Simulation summary

r2SCAN+rVV10 predicts that the (201) surface of orthorhombic germanium selenide (top layer Se, then Se and 2 Ge, from the bulk band edges) has a surface ionisation energy of 5.29 eV. Measurements on GeSe (orthorhombic (GeS-type, Pnma)) find a surface ionisation energy of 5.47 eV (photoemission).